Simulation summary

CrRb2Se2 [Ibam], double counting: following, kelvin: 600; PBEsol+DMFT at 600 K, paramagnetic; paramagnet's gap by DMFT: 0.0 eV; paramagnet's largest lasting local moment along one axis by DMFT: 3.9 μB; largest instantaneous local moment along one axis by DMFT: 4.06 μB
Ga2Ni5Te4 [P-3m1]; PBEsol+DMFT at 600 K with a fixed double counting, paramagnetic; paramagnet's gap by DMFT: 0.0 eV; mass enhancement by DMFT: 1.2; electronic heat capacity coefficient γ by DMFT, per formula unit: 15.9 mJ/(mol K²); largest instantaneous local moment along one axis by DMFT: 1.00 μB; paramagnet's largest lasting local moment along one axis by DMFT: 0.1 μB
NiS4 [P2/m], double counting: fixed, kelvin: 600; PBEsol+DMFT at 600 K with a fixed double counting, paramagnetic; paramagnet's gap by DMFT: 0.0 eV; mass enhancement by DMFT: 1.3; electronic heat capacity coefficient γ by DMFT, per formula unit: 8.8 mJ/(mol K²); paramagnet's largest lasting local moment along one axis by DMFT: 0.2 μB; largest instantaneous local moment along one axis by DMFT: 1.11 μB
Cu2Co3Lu [P6/mmm], double counting: fixed, kelvin: 600; PBEsol+DMFT at 600 K with a fixed double counting, paramagnetic; paramagnet's gap by DMFT: 0.0 eV; mass enhancement by DMFT: 2.4; electronic heat capacity coefficient γ by DMFT, per formula unit: 101.3 mJ/(mol K²); paramagnet's largest lasting local moment along one axis by DMFT: 0.8 μB; largest instantaneous local moment along one axis by DMFT: 1.57 μB
CdI2-type vanadium diiodide, double counting: following, kelvin: 600; PBEsol+DMFT at 600 K, paramagnetic; paramagnet's gap by DMFT: 2.3 eV; paramagnet's largest lasting local moment along one axis by DMFT: 3.0 μB; largest instantaneous local moment along one axis by DMFT: 3.13 μB
full-Heusler MnCo2Sb, double counting: fixed, kelvin: 1200; PBEsol+DMFT at 1200 K with a fixed double counting, paramagnetic; paramagnet's gap by DMFT: 0.0 eV; paramagnet's largest lasting local moment along one axis by DMFT: 3.5 μB; largest instantaneous local moment along one axis by DMFT: 3.60 μB
VMnMgTe3 [P-6c2], double counting: following, kelvin: 300; PBEsol+DMFT at 300 K, paramagnetic; paramagnet's gap by DMFT: 0.6 eV; paramagnet's largest lasting local moment along one axis by DMFT: 4.8 μB; largest instantaneous local moment along one axis by DMFT: 4.78 μB
lanthanum chromium oxide [Pnma], double counting: following, kelvin: 600; PBEsol+DMFT at 600 K, paramagnetic; paramagnet's gap by DMFT: 2.5 eV; paramagnet's largest lasting local moment along one axis by DMFT: 2.9 μB; largest instantaneous local moment along one axis by DMFT: 3.02 μB [measured: LaCrO3 (Pnma): band gap = 3.21 eV (powder)]
Na3Co2SbO6 [C2/m], double counting: following, kelvin: 1200; PBEsol+DMFT at 1200 K, paramagnetic; paramagnet's gap by DMFT: 3.0 eV; paramagnet's largest lasting local moment along one axis by DMFT: 2.9 μB; largest instantaneous local moment along one axis by DMFT: 2.91 μB
TcNa2I6 [R-3], u: 3.9, double counting: following, kelvin: 600; PBEsol+DMFT at 600 K with U = 3.9 eV, paramagnetic; paramagnet's gap by DMFT: 1.3 eV; paramagnet's largest lasting local moment along one axis by DMFT: 2.9 μB; largest instantaneous local moment along one axis by DMFT: 3.16 μB
Co2MnH3 [Cmmm], double counting: fixed, kelvin: 600; PBEsol+DMFT at 600 K with a fixed double counting, paramagnetic; paramagnet's gap by DMFT: 0.0 eV; paramagnet's largest lasting local moment along one axis by DMFT: 3.0 μB; largest instantaneous local moment along one axis by DMFT: 3.27 μB
CaFeN2 [I-42d], double counting: following, kelvin: 600; PBEsol+DMFT at 600 K, paramagnetic; paramagnet's gap by DMFT: 0.0 eV; mass enhancement by DMFT: 2.1; electronic heat capacity coefficient γ by DMFT, per formula unit: 15.9 mJ/(mol K²); paramagnet's largest lasting local moment along one axis by DMFT: 1.1 μB; largest instantaneous local moment along one axis by DMFT: 2.20 μB
Ni2Mg [P63/mmc], double counting: fixed, kelvin: 600; PBEsol+DMFT at 600 K with a fixed double counting, paramagnetic; paramagnet's gap by DMFT: 0.0 eV; mass enhancement by DMFT: 1.6; electronic heat capacity coefficient γ by DMFT, per formula unit: 10.7 mJ/(mol K²); paramagnet's largest lasting local moment along one axis by DMFT: 0.1 μB; largest instantaneous local moment along one axis by DMFT: 0.96 μB
Co2GeO4 [Fd-3m], double counting: following, kelvin: 600; PBEsol+DMFT at 600 K, paramagnetic; paramagnet's gap by DMFT: 2.8 eV; paramagnet's largest lasting local moment along one axis by DMFT: 2.9 μB; largest instantaneous local moment along one axis by DMFT: 2.89 μB [measured: Co2GeO4 (Fd-3m): optical gap = 3.16 eV (at an unstated temperature, by diffuse reflectance spectroscopy)]
PdLi2F4 [I4/mmm], double counting: following, kelvin: 600; PBEsol+DMFT at 600 K, paramagnetic; paramagnet's gap by DMFT: 3.4 eV; paramagnet's largest lasting local moment along one axis by DMFT: 1.8 μB; largest instantaneous local moment along one axis by DMFT: 1.87 μB
MnSrPF [P4/nmm], double counting: following, kelvin: 600; PBEsol+DMFT at 600 K, paramagnetic; paramagnet's gap by DMFT: 0.9 eV; paramagnet's largest lasting local moment along one axis by DMFT: 4.4 μB; largest instantaneous local moment along one axis by DMFT: 4.47 μB